Computed values

Task: estimate the GGA-PBE result for Re3Ga (Pm-3n, no. 223).
Answer: mean atomic volume 14.9 Å³/atom

Q: What does r²SCAN give for YbAg2 (Imma, no. 74)?
A: The mean atomic volume is 22.2 Å³/atom.
Experiment gives it a volume of 22.93 Å³/atom (diffraction).

Q: What does r²SCAN give for A-site-ordered perovskite YCu3Fe4O12?
A: The net magnetization is 0.70 μ_B/atom.

Q: What does r²SCAN give for Hf6CN5 (C2/m, no. 12) (uniaxial strain ∥ [100]: -1.6%)?
A: The calculated band-gap energy is 0.00 eV.